DFT results

formula	space group	system	functional	remark	result	experimental value
delta-Mn2GeO4	-	-	PBEsol+DMFT at 600 K	-	DMFT magnetic-ion character of the band-edge states (lesser of the two edge values, 0 if there is no gap or a broad band defines it) 0.00 %	-
amorphous 30.5Bi2O3·25.8Ta2O5·43.8HfO2	-	-	r²SCAN+rVV10	a learned potential made the glass	electronic dielectric constant 4.78; static relative permittivity 27.1	-
witherite (BaCO3)	Pnma	-	r²SCAN	-	stiffness coefficient c11 53.7 GPa; stiffness coefficient c12 37.1 GPa; stiffness coefficient c13 41.2 GPa; stiffness coefficient c22 120 GPa; stiffness coefficient c23 52.2 GPa; stiffness coefficient c33 92.4 GPa	-
orthorhombic GaZnSr	Imm2	-	r²SCAN	-	DOS(EF) 0.40 per eV per atom	-
Ba6Bi3O	Cmc21	-	r²SCAN+rVV10	-	average Bader volume per Ba atom 36.2 Å³; average Bader volume per Bi atom 71.5 Å³; average Bader volume per O atom 22.0 Å³	-
cubic NiSeS	P213	-	r²SCAN	-	E above hull 18 meV/atom; cohesive energy per atom 3.74 eV per atom; ρ 5.59 g/cm³	-
TiPt3 on BAs(110)	-	-	r²SCAN	-	interfacial energy per unit area (γ_int) 1.46 J m-2	-
tetragonal Rh4NiMo3	I4/mmm	-	r²SCAN	-	plasma energy ħω_p 4.43 eV; vF,rms 3.86 ×10⁵ m/s; product of electrical resistivity ρ and carrier mean free path λ 11.0 ×10⁻¹⁶ Ω m²; smallest intraband plasma frequency 3.03 eV; largest principal value of ωp 4.99 eV; figure of merit ρλ along the optimal transport axis 8.87 ×10⁻¹⁶ Ω m²	-
tetragonal Ga3Cu7Li2	I4/mmm	-	r²SCAN	-	mean atomic volume 12.2 Å^3/atom	-
tetragonal Au2RhY	P4/mmm	-	optB86b-vdW	-	E_form -0.71 eV per atom	-
wolframite-type NbScO4	-	(011) surface plane, O-terminated, with Sc beneath, from the bulk band edges	HSE	-	surface EA 1.92 eV	-
orthorhombic ZnGeN2	Pna21	+1.5% biaxial strain in the (001) plane	GGA-PBEsol	-	mean atomic volume 11.6 Å^3/atom	unstrained ZnGeN2 (Pna21): volume = 11.40 Å³/atom (diffraction)
monoclinic AgMoO6P	P21/c	tantalum dopant on a molybdenum site, 4e site at (0.38, 0.6, 0.13), most favorable growth conditions for the defect	r²SCAN with HSE06 band edges	-	formation energy at the VBM for charge state 0 1.98 eV; formation energy at the VBM for charge state -1 3.28 eV	-
triclinic Sb8Se3S9	P-1	sulfur self-interstitial, under the most favorable growth conditions for the defect	r²SCAN+rVV10 with HSE06 band edges	further charges may be stable	midgap formation energy 0.84 eV	-
Cs3Ta5O14	P31m	-	r²SCAN	-	principal component of the electric field gradient at the cesium site 7.88 ×10²¹ V/m²; Cs-site field-gradient asymmetry parameter 0.70; magnitude of CQ(Cs) 0.654 MHz; highest pure quadrupole resonance frequency of cesium 0.133 MHz	-
hexagonal NiCo	P-6m2	-	r²SCAN	-	reflectance at 450 nm 68 %; reflectance at 550 nm 73 %; reflectance at 633 nm 66 %; reflectance at 650 nm 65 %	-
Ge2SeS3	Cm	-	r²SCAN and r²SCAN+rVV10	-	static dielectric constant κ 6.3	-
cubic AlPtLi2	F-43m	-	r²SCAN	-	Pt 5d contribution to N(EF) in states per eV per Pt atom 0.26; Al 3p contribution to N(EF) in states per eV per Al atom 0.72	-
rhombohedral InSnSbTe4	R3m	2D sheet, 2 ML	HSEsol	-	calculated bandgap energy 0.28 eV	-
C6H7NSe3	P21/m	-	HISS	doubtful	harmonic average of the effective mass of holes over crystal directions 1.229 m0	-
orthorhombic ScTe2	Immm	-	PBEsol with spin–orbit coupling	-	unscreened plasma energy ħω_pl 3.7 eV; root-mean-square Fermi velocity 0.62 ×10⁶ m/s; N_↑(EF) + N_↓(EF) 0.35 per eV per atom; electron-phonon interaction constant λel-ph 0.41; electron-phonon coupling parameter for transport 0.41; median phonon energy weighted by α_tr²F(ω)/ω 12 meV	-
GdRuO4	C2/c	-	r²SCAN	-	maximum phonon wavenumber 761 cm⁻¹; ⟨ωph⟩ 351 cm⁻¹; Debye temperature ΘD based on the mean phonon frequency ⟨ω⟩ 674 K; largest phonon band gap 0 cm⁻¹; vibrational energy at 0 K 65.3 meV/atom; cv at 298 K 0.358 J/(g K)	-
FeGeSbO6	P42nm	-	r²SCAN+U	-	paramagnetic Curie–Weiss temperature -76 K	-
rhombohedral Cu2Sb3	R-3c	-	r²SCAN	-	Im ε_inter at ħω = 0.5 eV 119; Im ε_inter at ħω = 0.75 eV 108; Im ε_inter at ħω = 1 eV 78; Im ε_inter at ħω = 1.25 eV 59; Im ε_inter at ħω = 1.5 eV 44; Im ε_inter at ħω = 2 eV 21	-
tetragonal Au5YCa4	P4/mmm	-	r²SCAN	-	stiffness coefficient c11 87.9 GPa; stiffness coefficient c12 48.4 GPa; stiffness coefficient c13 45.3 GPa; stiffness coefficient c33 89.0 GPa; stiffness coefficient c44 23.4 GPa; stiffness coefficient c66 26.5 GPa	-
tetragonal Dy2O2Te	I4/mmm	-	r²SCAN with spin–orbit coupling	-	intrinsic Seebeck coefficient at 900 K with DOS scattering 318 uV/K	-
α-Zr2N2S	-	n-type carriers	r²SCAN with spin–orbit coupling	The undoped crystal's own electrons and holes change the coefficient by 10 μV/K or more up to 10¹⁸ per cm³ at 900 K, and the second set's often at heavier doping and lower temperature too. Those values hang on the gap, and on giving electrons and holes the same relaxation time. r2SCAN usually makes a gap too narrow. HSE06 gives these bands a gap of 1.42 eV	thermoelectric power (TEP) at 600 K with doping of 1e+18 per cubic centimetre -546 uV/K; thermoelectric power (TEP) at 600 K with doping of 1e+19 per cubic centimetre -349 uV/K; thermoelectric power (TEP) at 600 K with doping of 1e+20 per cubic centimetre -165 uV/K; thermoelectric power (TEP) at 600 K with doping of 1e+21 per cubic centimetre -47 uV/K	-
monoclinic CoPbCsH6	Cm	-	GGA-PBEsol	doubtful	electron band mass 0.90 m0	-
triclinic C12H22O4Pb	P-1	-	r²SCAN+rVV10	-	∂Eg/∂p 58.7 meV/GPa; calculated band gap volume deformation potential -0.77 eV; calculated hydrostatic deformation potential of the lowest direct gap (dE/d ln V) 0.34 eV; bulk modulus under hydrostatic loading 13.1 GPa	-
monoclinic Mg2Ge3O8	C2/m	n-type carriers	r²SCAN with spin–orbit coupling	-	thermoelectric power (TEP) at 600 K with doping of 1e+18 per cubic centimetre -449 uV/K; thermoelectric power (TEP) at 600 K with doping of 1e+19 per cubic centimetre -255 uV/K; thermoelectric power (TEP) at 600 K with doping of 1e+20 per cubic centimetre -94 uV/K	-
orthorhombic Co2Y6Ge	Immm	-	r²SCAN	metallic, and in good metals electrons carry most of the heat	bulk-to-shear modulus ratio 2.01; longitudinal sound velocity vL 4.16 km s⁻¹; shear sound velocity 2.28 km s⁻¹; average speed of sound 2.54 km s⁻¹; characteristic Debye temperature Θ 260 K; minimum lattice thermal conductivity κ_min 0.57 W m-1 K-1	-
hexagonal SnZnY	P63/mmc	-	r²SCAN	-	bulk modulus 71 GPa	-